Ba
First ionisation energy: 503 kJ/mol

W
First ionisation energy: 759 kJ/mol

Sb
First ionisation energy: 831 kJ/mol

Na
First ionisation energy: 496 kJ/mol